1. Al2GaPSb2 (Imm2), (100) surface plane, 10.5-Å-thick slab: PBEsol E_vac − E_VBM 5.04 eV
2. PdRh4Y5 (P4/mmm): r²SCAN L* (CIELAB colour) 73, CIELAB red-green coordinate a* 8, b* 13, C*ab 15
3. Rh2Zr2Y (I4/mmm): r²SCAN elastic constant C11 163 GPa, elastic constant C12 97.5 GPa, elastic constant C13 104 GPa, elastic constant C33 149 GPa, elastic constant C44 21.9 GPa, elastic constant C66 47.6 GPa
4. Y4InZn (P4/mmm): r²SCAN lowest zone-center optical phonon frequency (negative if imaginary) 63.69 cm-1
5. Ni3RuSi8 (Pm-3m), (001) plane strained biaxially by +1.6%: HSE06 density of states within about 0.4 eV of the Fermi energy 0.174 states/eV per atom
6. WYO4 (C2): r2SCAN+U and HSE06 optical permittivity ε_opt 5.98, ionic permittivity 15.8, refr. index 2.45, birefringence magnitude 0.355, reflectivity below the band gap 0.176, electronic polarizability 10.9 Å³ per formula unit
7. Ta3TiC4 (I4/mmm), spin-orbit: if heavy: the Boltzmann equation for a metal (on r2SCAN's electron-phonon coupling, with PBEsol's spin-orbit correction) ρph(300 K) from r2SCAN with any SOC correction 18.34 uOhm cm, phonon-limited resistivity at 300 K along the most conductive direction (r2SCAN, with any spin-orbit correction) 17.32 uOhm cm, ρ_max/ρ_min over directions (r2SCAN, SOC-corrected where applicable) 1.20, conduction-electron mean free path at 300 K calculated with r2SCAN plus any correction for spin-orbit interaction 4.7 nm, τ_Drude(300 K) 5.4 fs, electrical resistivity of a square nanowire 8 nm wide at 300 K (r2SCAN, with any SOC correction) 22.3 uOhm cm
8. double perovskite DyBa2SbO6: r²SCAN optical permittivity ε_opt 3.97, ionic permittivity 17.8, refr. index 1.99, birefringence magnitude 0.000, reflectivity below the band gap 0.110, electronic polarizability 17.8 Å³ per formula unit
9. Ga5MnSc2 (I4/mmm): r²SCAN density of states at the Fermi level 0.41 per eV per atom
10. ZnIr2Rh9 (P4/mmm): r²SCAN (remark: metallic, and in good metals electrons carry most of the heat) Pugh ratio (K/G) 1.89, compressional wave velocity 5.85 km s⁻¹, transverse wave speed cT 3.26 km s⁻¹, average sound velocity 3.63 km s⁻¹, θ_Debye 451 K, κ_min 1.2 W/m-K
11. R-3m KHoS2(10-14) on P-4m2 CdZnTe2(112) [zincblende (110)]: r2SCAN+rVV10 with HSE06 band edges (remark: 4f levels left out) valence band discontinuity ΔEv (positive if higher in KHoS2) -1.19 eV, conduction band discontinuity ΔEc (positive if higher in KHoS2) 0.46 eV
12. AgHf on amorphous ZrO2: r²SCAN (remark: a learned potential made the glass; this method failed a lab check: effective work function on HfO₂) effective workfunction Φ_eff 3.697 eV
13. C3H6N8O (P21/c), at 1 GPa: rVV10 lowest zone-center optical phonon frequency (negative if imaginary) 54.03 cm-1
14. ordered NaSe0.5S0.5 (P63mc), +1.6% biaxial strain in (10-10), no Poisson relaxation: r²SCAN conduction-band effective mass 0.41 m0
15. C5H9NO5Rh (P-1): r2SCAN+rVV10 electron effective mass at 13° from the normal to the bc plane 8.1 m0, effective mass of electrons at an angle of 6° to the crystallographic b axis 31 m0
16. wurtzite-derived magnesium germanium nitride: r2SCAN+rVV10 theoretical VBM–CBM gap 3.34 eV [measured: MgGeN2 (Pna21): band gap = 4.28 eV (film, optical transmittance)]
17. potassium calcium fluorocarbonate (KCa(CO3)F) (P-6m2), n-type conduction: r2SCAN+SOC Seebeck coefficient (1e+18 cm⁻³ doping, 600 K) -521 μV/K, Seebeck coefficient (1e+19 cm⁻³ doping, 600 K) -325 μV/K, Seebeck coefficient (1e+20 cm⁻³ doping, 600 K) -144 μV/K
18. GeSi5 (P3m1), under uniaxial strain of +1.2% in the [11-20] direction: r²SCAN a 3.857 Å, c-axis lattice parameter 19.10 Å, ρ_calc 2.855 g cm⁻³, average nearest-neighbour interatomic distance 2.365 Å, min. Si–1NN distance 2.359 Å, longest Si bond length in the first coordination shell 2.416 Å
19. KBiP2S6 (P21): r²SCAN elastic constant C44 14.6 GPa, elastic constant C55 10.7 GPa, elastic constant C66 10.0 GPa, elastic constant C15 0.4 GPa, elastic constant C25 0.3 GPa, elastic constant C35 4.7 GPa
20. Sc4SiN2S (P-6m2): r²SCAN nearest-neighbour Sc–N distance 2.24 Å, nearest-neighbour Sc–S distance 2.60 Å, nearest-neighbour Sc–Si distance 2.82 Å
21. Ni4FeTa2 (C2/m): r²SCAN incompressibility 218 GPa
22. BiSc7P5 (Cmcm): r²SCAN DOS at the Fermi level (SOC included) 0.30 per eV per atom
23. hafnon (hafnium orthosilicate), hafnium vacancy paired with fluorine at the oxygen position (V_Hf–F_O): HSE06 (remark: the host may rearrange around F_O–v_Hf(+1)) metastable (0/+) level relative to the valence band maximum 1.52 eV, metastable (0/+) level's depth below the conduction band minimum 5.72 eV
24. Sn6Au4K (Fddd): r²SCAN incompressibility 63 GPa
25. BaSrPd2Rh4In8 (P2/m): mBEEF density of states within about 0.4 eV of the Fermi energy 0.499 states/eV per atom
26. Hf2Pt2AlSb (I-42d), holes: r2SCAN+SOC (remark: The undoped crystal's own electrons and holes change the coefficient by 10 μV/K or more up to 10¹⁸ per cm³ at 900 K, and the second set's often at heavier doping and lower temperature too. Those values hang on the gap, and on giving electrons and holes the same relaxation time. HSE06 gives these bands a gap of 1.24 eV) Seebeck coefficient (1e+18 cm⁻³ doping, 900 K) 437 μV/K, Seebeck coefficient (1e+19 cm⁻³ doping, 900 K) 515 μV/K, Seebeck coefficient (1e+20 cm⁻³ doping, 900 K) 323 μV/K, Seebeck coefficient (1e+21 cm⁻³ doping, 900 K) 138 μV/K
27. ferroelectric lithium metatantalate: rVV10 theoretical Eg^dir 3.75 eV [measured: smallest direct gap = 4.9 eV (298 K)]
28. perovskite lanthanum lutetium oxide, La 3d photoelectron line, reference: fcc lanthanum, in space group 225: r²SCAN core-level shift in the initial-state approximation -3.04 eV
29. Ti2WPd (P4/mmm): r²SCAN nearest-neighbour Ti–W distance 2.70 Å, nearest-neighbour Ti–Pd distance 2.77 Å
30. Rh6ZrGe3P (P-6m2): r²SCAN abs(CQ) for Ge 44.1 MHz, highest zero-field quadrupole resonance frequency of the Ge nuclei 7.10 MHz, electric field gradient (EFG) Vzz at phosphorus nuclei -0.11 ×10²¹ V/m², P quadrupolar asymmetry parameter ηQ 0.00
31. Y4Pt3Ag (R-3m): r²SCAN reflectance trough wavelength 400 nm, reflectivity at the dip 26 %
32. BiAl7Ga7As13 (R3): r2SCANh V/N 23.2 Å³/atom